Simulation summary

| Formula | Space group | System | Method | Remark | Result | measured |
|---|---|---|---|---|---|---|
| hydroxylborite (Mg3(BO3)(OH)3) | - | - | DFT (r2SCAN) | - | rms displacement at 298 K (Mg, c) 0.074 Å; rms displacement at 298 K (Mg, perpendicular to c) 0.074 Å; rms displacement at 298 K (H, c) 0.194 Å; rms displacement at 298 K (H, perpendicular to c) 0.155 Å; rms displacement at 298 K (B, c) 0.072 Å; rms displacement at 298 K (B, perpendicular to c) 0.064 Å | - |
| Fe1 Mn1 Zr6 | #38 | - | DFT (r2SCAN) | - | states at the Fermi level per eV per atom of its element (Zr 4d) 0.85; states at the Fermi level per eV per atom of its element (Mn 3d) 0.55; states at the Fermi level per eV per atom of its element (Fe 3d) 0.60 | - |
| Au9 Ca2 Zn3 | #21 | - | DFT (r2SCAN) | - | states at Fermi level with spin-orbit coupling 0.29 per eV per atom | - |
| As2 Au1 Ti6 | #189 | - | DFT (r2SCAN) | - | reflectance (450 nm) 51 %; reflectance (550 nm) 52 %; reflectance (633 nm) 59 %; reflectance (650 nm) 60 % | - |
| ZnIn2SeS3 | P2/m | electrons | HSE06+SOC | - | Seebeck coefficient at 600 K (doping 1e+18 per cm³) -379 μV/K; Seebeck coefficient at 600 K (doping 1e+19 per cm³) -197 μV/K; Seebeck coefficient at 600 K (doping 1e+20 per cm³) -106 μV/K | - |
| Fe6 Ni6 Th1 | #129 | - | r2SCAN with spin-orbit coupling in second variation | - | orbital moment of the most magnetic atom in r2SCAN 0.043 μB | - |
| molybdenum(110) on a thorium dioxide (110) substrate | - | - | r2SCAN+rVV10 | this method failed a lab check: a work of adhesion's change between two substrates | work of separation 1.47 J/m²; work of adhesion (at most twice the metal's surface energy) 1.47 J/m²; contact angle 124 degrees | - |
| Co1 Cr1 Hf1 | #74 | - | DFT (r2SCAN) | - | unscreened plasma energy of free electrons 3.44 eV; least unscreened plasma energy over polarisations 3.30 eV; lowest plasmon 9.32 eV; sunlight absorbed by an opaque piece 41 %; daylight through a 10 nm film 16 %; width of hyperbolic range 0.00 eV | - |
| Sb4 Sn3 | #215 | - | r2SCAN+rVV10 | - | formation energy 0.04 eV per atom | - |
| K1 Sc3 Te5 | #12 | - | r2SCAN+rVV10 | - | field gradient Vzz (K) -0.87 ×10²¹ V/m²; field gradient's asymmetry (K) 0.28; quadrupole coupling size (K) 1.27 MHz; highest NQR line (K) 0.641 MHz | - |
| (001)-oriented In2 Pt1 Sr1 surface | #63 | top layer In, then SrPt | DFT (r2SCAN) | - | work function 3.98 eV | - |
| Cd1 Hg3 Se5 Zn1 | #160 | - | DFT (r2SCAN) | - | lowest optical phonon at the zone centre (negative if imaginary) 17.25 cm⁻¹; mean lattice thermal conductivity at 300 K 0.610 W/(m K); lattice thermal conductivity across the c axis at 300 K 0.730 W/(m K); mean lattice thermal conductivity at 300 K with a single isotope of each element 0.613 W/(m K) | - |
| PuBe4H12 | Im-3 | - | DFT (r2SCAN) | - | formation energy -0.14 eV per atom | - |
| Cd2 Pd2 Pt1 S8 | #12 | - | rSCAN | doubtful: it includes the strain energy of another functional's geometry | formation energy -0.36 eV per atom | - |
| Al4 Ga1 Pd3 Sr2 | #115 | - | DFT (r2SCAN) | - | reflectance (450 nm) 62 %; reflectance (550 nm) 73 %; reflectance (633 nm) 70 %; reflectance (650 nm) 69 % | - |
| Ca2 Sn1 Zn2 | #71 | 119Sn nuclear gamma resonance (NGR) spectrum | DFT (r2SCAN) | - | isomer shift against CaSnO3 or SnO2 (Sn) 1.74 mm/s; quadrupole splitting (Sn) 0.22 mm/s; field gradient Vzz (Sn) -2.59 ×10²¹ V/m²; field gradient's asymmetry (Sn) 0.11 | - |
| CaSi2 | P4332 | - | DFT (r2SCAN) | - | unscreened plasma energy of free electrons 1.77 eV; lowest plasmon 14.45 eV; sunlight absorbed by an opaque piece 53 %; daylight through a 10 nm film 19 %; mean interband ε2 from 800 to 2500 nm 6.8 | - |
| Cu1 Fe1 O8 P2 | #11 | - | r2SCAN+U | - | nearest neighbours (P–O) 1.50 Å; nearest neighbours (Cu–O) 1.80 Å; nearest neighbours (Fe–O) 1.93 Å | - |
| Ca1 Ir2 Zn5 | #71 | - | DFT (r2SCAN) | - | formation energy -0.27 eV per atom | - |
| Co1 P1 Sc1 | #189 | - | DFT (r2SCAN) | - | volume 13.8 Å³ per atom | - |
| Mg2 Mn1 O3 | #71 | - | r2SCAN+SOC | - | magnetic anisotropy constant 0.019 MJ/m³; magnetic anisotropy energy 0.0069 meV per magnetic atom | - |
| In3 Te4 | #166 | inner-shell 3d electrons of In atoms, reference: indium, in space group 139 | DFT (r2SCAN) | - | binding energy from the Fermi level 444.03 eV; binding energy shift 0.13 eV; initial state part of the shift 0.09 eV; screening part of the shift 0.03 eV | - |
| beta-MoSi2 | P6222 | -1.2% biaxial strain in the (10-10) plane | PET-OMat-S+D3(BJ) (machine-learned potential) | - | lowest optical phonon at the zone centre (negative if imaginary) 187.4 cm⁻¹ | - |
| 3R-Y2Ni7 | - | - | DFT (r2SCAN) | the magnetic order is undecided | magnetic moment 0.19 μB per atom | saturation moment per atom 0.06244 μB (3-layer polytype, polycrystal, 5 K, magnetisation to 9 T) |
| Na1 Rb2 Se4 U1 | #10 | - | r2SCAN+rVV10 | - | mean Bader charge (Rb) 0.79 e; mean Bader charge (Na) 0.86 e; mean Bader charge (U) 2.02 e; mean Bader charge (Se) -1.11 e | - |
| a-Si27C33N13H27 (ρ = 2.168 g/cm³) | - | - | r2SCAN+rVV10 | a learned potential made the glass | pressure -0.7 GPa | - |
| Al1 Ga2 In1 Sb4 | #8 | - | DFT (r2SCAN) | - | electron effective mass 0.04 electron masses | - |
| La2SbTe | R-3m | - | r2SCAN+rVV10 | - | formation energy -1.73 eV per atom | - |
| Ga2 O1 Sr8 | #12 | - | r2SCAN+rVV10 | - | quadrupole coupling size (O) 2.29 MHz; highest NQR line (O) 0.653 MHz | - |
| Ge7 O32 Sn1 Sr16 | #1 | - | r2SCANh | - | calculated band gap 4.99 eV | - |
| CaCu4Al8 | I4/mmm | neutral Cu vacancy, Cu-rich | DFT (r2SCAN) | - | formation energy 1.12 eV | - |
| Al1 Ir2 Sc1 | #123 | - | DFT (r2SCAN) | - | electrons per atom (filled shells, Sc 3d) 1.9; band centre from the Fermi level (filled shells, Sc 3d) -3.52 eV; electrons per atom (filled shells, Ir 5d) 8.1; band centre from the Fermi level (filled shells, Ir 5d) -3.43 eV; electrons per atom (filled shells, Al 3p) 2.3; band centre from the Fermi level (filled shells, Al 3p) -4.40 eV | - |